First-principles data

When rock-salt CaS [Fm-3m, No. 225] is calculated with GW (G0W0@r2SCAN), the computed direct gap E_g^dir is 5.35 eV, the quasiparticle weight at the valence band maximum is 0.78 and the QP weight at the CBM is 0.82. When CaS (Fm-3m) is measured, the smallest direct gap is 5.34 eV (NaCl type, single crystal, 2 K, direct gap at X point).
We ran r2SCAN meta-GGA on hexagonal BaAl(BO3)F2 [P-62c, No. 190] (600 K) and found that its cutoff frequency for 50% of the phonon heat transport is 67 1/cm and its cutoff frequency for 90% of the phonon heat transport is 455 1/cm.
We ran HSE06 hybrid DFT on monoclinic CaTa2O6 [C2/m, No. 12] and found that its volume is 13.9 Å³ per atom. Measurements on CaTa2O6 (Pnma) find a volume of 12.41 Å³/atom (diffraction).
We ran r2SCAN meta-GGA on orthorhombic V3Ni4Pt4 [Immm, No. 71] and found that its density of states at the Fermi level is 1.00 per eV per atom.
We ran MACE-MPA-0+D3(BJ) (machine-learned potential) on LiSc2BiO6 [R3] and found that its formation energy is -2.57 eV/atom.
When GeV4Te4S4 [F-43m] is calculated with r2SCAN meta-GGA, the computed VBM–CBM gap is 0.12 eV.
When monoclinic Cr2SnTe5 [P21/m, No. 11] is calculated with HSE06+D3 (remark: the magnetic order is undecided), the magnetic moment is 0.03 μ_B/atom.
We ran r2SCAN meta-GGA on a neutral vacancy on the ruthenium sublattice in tetragonal RuIrO4 [I41md, No. 109] (ruthenium chemical potential at its upper limit) and found that its defect formation energy (no ionic relaxation) is 6.17 eV and its change in net magnetisation is 2.5 μ_B.
When rhombohedral SbOCl [R-3, No. 148] is calculated with r2SCAN+rVV10, the bulk modulus B is 12 GPa.
We ran r2SCAN shifted to the HSE06 gap on monoclinic Ba2Sn3O8 [C2/m, No. 12] and found that its threshold energy for direct absorption of 1 per micrometer is 4.46 eV, its computed offset of the absorption onset above the band gap is 0.60 eV, its threshold energy for direct absorption of 10 per micrometer is 5.29 eV, its direct-transition absorption coefficient α(589 nm) is 0.00 per μm and its ideal PCE at 0.5 μm absorber thickness (direct transitions only) is 0.0 %.
We ran r2SCAN meta-GGA on tetragonal La2MgAg [P4/mmm, No. 123] and found that its ρλ along the worst axis is 20.6 ×10⁻¹⁶ Ω m².
We ran r2SCAN meta-GGA on tetragonal CaPdF4 [I-4m2, No. 119] and found that its principal component of the electric field gradient at the calcium site is 0.195 ×10²¹ V/m², its EFG asymmetry parameter η at the Ca site is 0.00, its unsigned quadrupole coupling constant (QCC) of Ca is 0.193 MHz, its highest-frequency Ca NQR line is 0.041 MHz, its principal component of the electric field gradient at the fluorine site is 13.7 ×10²¹ V/m² and its EFG asymmetry parameter η at the F site is 0.53.
When holes in hexagonal SrSnSi3O9 [P-6c2, No. 188] is calculated with HSE06 with spin–orbit coupling, the Seebeck coefficient α for a doping density of 1e+18/cm³ at 600 K is 761 uV/K, the Seebeck coefficient α for a doping density of 1e+19/cm³ at 600 K is 562 uV/K, the Seebeck coefficient α for a doping density of 1e+20/cm³ at 600 K is 364 uV/K and the Seebeck coefficient α for a doping density of 1e+21/cm³ at 600 K is 165 uV/K.
When orthorhombic SrCaZnSi3 [Fmmm, No. 69] is calculated with r2SCAN meta-GGA (remark: metallic, and in good metals electrons carry most of the heat), the bulk modulus divided by modulus of rigidity is 1.37, the longitudinal wave velocity is 6.04 km/s, the v_t is 3.68 km/s, the mean sound velocity v_m is 4.06 km/s, the θ_D is 432 K and the lower limit of lattice thermal conductivity is 0.95 W/(m·K).
When tetragonal MgAg6In2 [P42/mnm, No. 136] is calculated with r2SCAN meta-GGA, the ρλ along the worst axis is 12.1 ×10⁻¹⁶ Ω m².
We ran r2SCAN with spin–orbit coupling on BaCu4S3 [Cmcm] (remark: The undoped crystal's own electrons and holes change the coefficient by 10 μV/K or more up to 10¹⁸ per cm³ at 300 K, up to 10¹⁹ at 600 K and up to 10²⁰ at 900 K, and the second set's often at heavier doping and lower temperature too. Those values, of which some even have their sign reversed, hang on the gap, and on giving electrons and holes the same relaxation time. r2SCAN usually makes a gap too narrow. HSE06 gives these bands a gap of 0.88 eV) and found that its intrinsic charge-carrier density (n_i, 300 K) is 2.3e+17 per cm³, its intrinsic charge-carrier density (n_i, 600 K) is 4.4e+18 per cm³ and its intrinsic charge-carrier density (n_i, 900 K) is 1.6e+19 per cm³.